First-principles data

Within r2SCAN+U+rVV10, FMoO in P3m1 is found to have a nearest neighbours (Mo–O) of 2.07 Å and a nearest neighbours (Mo–F) of 2.18 Å.

AcCd3P3 in P63/mmc was studied in r2SCAN+rVV10, where its energy above hull equals 0.0 meV/atom, its cohesive energy equals 3.28 eV/atom, its density equals 6.24 g/cm³ and its formation energy with spin-orbit coupling equals -0.638 eV/atom.

AgAl2Zn in R3m was studied in r²SCAN, where its width of hyperbolic range equals 0.00 eV and its mean interband ε2 from 800 to 2500 nm equals 100.

Ca2N2Zn in I4/mmm was studied in r²SCAN, where its highest polar longitudinal frequency equals 794 cm-1.

BiHf2InPt2 in I-42d (evaluated at temperature T = 300 K) was studied in r²SCAN, where its lattice thermal conductivity (a) equals 8.9 W/(m K), its lattice thermal conductivity (b) equals 8.9 W/(m K) and its lattice thermal conductivity (c) equals 8.0 W/(m K).

Ca3Cu2O5 in Immm was studied in r²SCAN, where its mean field temperature equals 461 K, its Curie Weiss temperature equals -319 K, its magnon bandwidth equals 460 meV and its fastest magnon speed equals 220 km/s.

Within r2SCAN+U, KCrF3 in I4/mcm is found to have a largest spin moment within a sphere of 3.10 μB and a best other order less best altermagnet of -38 meV per magnetic atom. Measurements on KCrF3 (monoclinic perovskite (I112/m), C2/m) find an ordered moment of 3.34 μB (for Cr, 10 K, neutron powder diffraction).

Within revPBE+D3, dodecacalcium hepta-aluminate (Ca12Al14O33) in I-4 is found to have a formation energy of -2.98 eV/atom. Experiment gives Ca12Al14O33 (I-43d) a formation enthalpy of -19414 kJ/mol (298 K).

Within PBEsol, ordered In0.25Al0.75As0.75P0.25 in Amm2 is found to have a formation energy of -0.38 eV/atom.

alpha-N2SZr2 was studied in r²SCAN, where its electron density of states mass equals 0.74 m_e, its effective density of conduction states at 300 K equals 1.6e+19 per cm³, its distance to the next conduction band equals 1.83 eV, its hole mass equals 0.51 m_e, its hole density of states mass equals 0.48 m_e and its effective density of valence states at 300 K equals 8.5e+18 per cm³.

The (01-12) surface plane of Al2N3Ti5 in R-3m was studied in r²SCAN (remark: on (01−12), with the saddle 0.12 eV below the gas), where its barrier to splitting gaseous NH3 in r2SCAN equals 0.00 eV.

magnesium hexafluorostannate (MgSnF6) in R-3 was studied in r²SCAN, where its formation energy equals -3.17 eV/atom.